DFT results

Within r2SCAN+rVV10, La₂GaTe in No. 63 is found to have a compression modulus of 57 GPa.

tetragonal AgInS₂(101) with a cubic Ti₂C(100) overlayer was studied in r2SCAN+rVV10 (remark: this method failed a lab check: work of separation), where its work of separation equals 2.43 J m⁻².

A Zn_Cu center in Na₂CuH₃ in No. 64 was studied in HSE06, where its (-/+) thermodynamic transition level above the valence band edge equals 2.57 eV and its (-/+) thermodynamic transition level below the conduction band edge equals 1.08 eV.

LaCu5Au7 in Imm2 was studied in r2SCAN, where its intensity reflection coefficient at 450 nm equals 51 %, its intensity reflection coefficient at 550 nm equals 59 %, its intensity reflection coefficient at 633 nm equals 68 % and its intensity reflection coefficient at 650 nm equals 69 %.

Hf₂Ni₂InBi in No. 122 (300 K) was studied in r2SCAN, where its frequency below which phonons contribute 50% of κL in 100 nm grains equals 77 1/cm and its frequency below which phonons contribute 90% of κL in 100 nm grains equals 124 1/cm.

CsCaPdF₆ in No. 74 was studied in HSE06, where its calculated band gap equals 3.15 eV.

Within r2SCAN+U+rVV10, C₅H₆MnN₂O₆ in No. 14 is found to have an energy above the ground-state hull of 146 meV/atom and a crystallographic density Dx of 2.14 g cm⁻³.

Within r2SCAN, Va_W–Nb_W in 2H-tungsten diselenide is found to have an Eb ((Nb_W–Va_W)′ formed from Nb_W′ + Va_W×, energy released on pairing) of 0.22 eV, an Eb ((Nb_W–Va_W)′′ formed from Nb_W′ + Va_W′, energy released on pairing) of -0.14 eV and an Eb ((Nb_W–Va_W)′′′ formed from Nb_W′ + Va_W′′, energy released on pairing) of -0.49 eV.

C₅H₆AgN₃O₂ in No. 43 was studied in HSE06, where its calculated band gap equals 3.04 eV.

Within r2SCAN+rVV10, Ir(HF2)F4 in C2/m is found to have a conduction-band effective mass of 22.00 m₀.

Within r2SCAN, Rh₅IrS₈ in No. 216 is found to have a compression modulus of 152 GPa.

SrAu₂Zn₂ in No. 69 was studied in BLYP, where its volume per atom equals 23.2 Å^3/atom.

RaP₂O₆ in No. 162 was studied in HSE06+BSE, where its binding energy of the lowest zero-momentum exciton equals 0.586 eV and its 589 nm refractive index with excitonic contributions included equals 1.843.

cubic strontium fluoride in No. 225 was studied in r2SCAN+rVV10, where its P-wave velocity equals 5.37 km/s, its transverse sound velocity equals 2.88 km/s and its Debye temperature (ΘD) equals 380 K. In experiments on it, the longitudinal speed of sound is 5.228 km/s (260 K, Hill average of single-crystal elastic constants), the transverse speed of sound is 2.84 km/s (fluorite, polycrystal) and the Debye temperature is 380 K (from elastic constants, ultrasonic elastic constants at low temperature).

tetragonal chromium monoboride in No. 141 was studied in MVS, where its electronic density of states near the Fermi level (within about 0.2 eV) equals 0.540 states/eV per atom.

CH₄NaO₇P₂Sm in No. 14 was studied in HSE06 (remark: 4f levels left out), where its calculated band gap equals 7.27 eV.

MgSn₂Se₃ in No. 15 was studied in MACE-MPA-0 (machine-learned potential), where its transverse wave speed cT in a polycrystalline solid equals 1.943 km/s and its θD from elastic constants equals 219.0 K.

Within SOGGA, HfNb₄ in No. 69 is found to have an electronic density of states near the Fermi level (within about 0.4 eV) of 1.380 states/eV per atom.

Within HSE06, Ba₄CaHf₃O₁₂ in No. 229 is found to have a calculated energy gap for one spin direction of 5.96 eV.

CoNi₅Pt₆ in No. 71 was studied in r2SCAN, where its 3d-projected local density of states at the Fermi level per eV per cobalt atom equals 0.93, its 3d-projected local density of states at the Fermi level per eV per nickel atom equals 1.19 and its 5d-projected local density of states at the Fermi level per eV per platinum atom equals 0.48.

Within r2SCAN+DMFT at 600 K with a fixed double counting, paramagnetic, HfCr₉ in No. 123 (double counting: fixed, bands: r2scan, kelvin: 600) is found to have an Eg (DMFT, paramagnetic) of 0.0 eV, a correlation-induced mass enhancement calculated with DMFT of 1.27, a Sommerfeld coefficient γ per formula unit from DMFT of 14.7 mJ/(mol K²), a largest screened local moment along one axis from paramagnetic DMFT of 0.27 μ_B and a maximum root-mean-square z component of the instantaneous local moment in DMFT of 1.99 μ_B.

Within r2SCAN + SOC, CB electrons in AgMg₂InS₄ in No. 121 is found to have a Seebeck coefficient at 300 K and a carrier concentration of 1e+18 cm⁻³ of -313 μV/K, a Seebeck coefficient at 300 K and a carrier concentration of 1e+19 cm⁻³ of -136 μV/K and a Seebeck coefficient at 300 K and a carrier concentration of 1e+20 cm⁻³ of -37 μV/K.

ordered In₀.₇₅Ga₀.₂₅Se₀.₅S₀.₅ in No. 160 (+1% biaxial strain parallel to (0001)) was studied in HSE06+D3(BJ), where its min. optical phonon freq. at Γ (imag. as negative) equals 24.01 1/cm.

Within r2SCAN+U, Ce₃CmV₄O₁₆ in No. 21 is found to have a Ce spin moment magnitude (with SOC) of 0.92 μ_B, a size of the spin moment μS per curium atom with spin-orbit interaction included of 6.28 μ_B and a net spin moment with SOC of 9.80 μB per formula unit.

Within r2SCAN, Sc₂CuAl₃ in No. 166 is found to have a mean vibrational wavenumber of the Sc sublattice of 189 1/cm, a mean vibrational wavenumber of the Cu sublattice of 138 1/cm and a mean vibrational wavenumber of the Al sublattice of 269 1/cm.

Cs₃Mo₂O₆F₃ in No. 194 was studied in r2SCAN, where its optical dielectric constant equals 2.68, its ε_ionic equals 4.11, its optical refractive index equals 1.64, its birefringence δ equals 0.075, its sub-gap reflectivity R equals 0.059 and its electronic polarizability αe equals 23.4 Å³ per formula unit.

Within optB88-vdW, Sr2GeS3 in C2/c (on the lattice of Sr2SnS3) (remark: doubtful) is found to have a hole effective mass mh* harmonically averaged over directions of 1.789 m₀.

C32H28Cl4CuN6O2 in P-1 was studied in r2SCAN+rVV10 shifted to the HSE06 gap, where its real part of the refractive index at 589 nm with the electric field 35° off the b axis equals 1.60, its principal refractive index at 589 nm (27° from a) equals 1.81 and its refractive index (589 nm, 24° from c) equals 1.86.

LiAlAs2O7 in C2 was studied in r2SCAN + SOC, where its valence-band spin splitting equals 1 meV and its spin-splitting energy ΔE (CB) equals 0.00 meV.

Within r2SCAN, KErP2S7 in P21/c (remark: without LO-TO splitting) is found to have a highest-frequency Γ mode without LO–TO splitting of 630 1/cm.

Hg3ZrSe2Cl6 in P-3m1 was studied in r2SCAN+rVV10, where its Cl-site Vzz equals 6.55 ×10²¹ V/m², its EFG asymmetry (Cl) equals 0.37, its abs(CQ) for Cl equals 12.9 MHz and its highest zero-field quadrupole resonance frequency of the Cl nuclei equals 6.62 MHz.

LuNiGa₂ in No. 63 was studied in r2SCAN, where its unscreened Drude ħω_p equals 4.24 eV, its smallest eigenvalue of the unscreened plasma frequency tensor equals 3.50 eV, its energy of the lowest-lying plasmon equals 14.93 eV, its −ε1/ε2 at 633 nm equals 0.13, its solar absorptance αs (opaque) equals 44 % and its visible transmittance T_vis at a film thickness of 10 nm equals 24 %.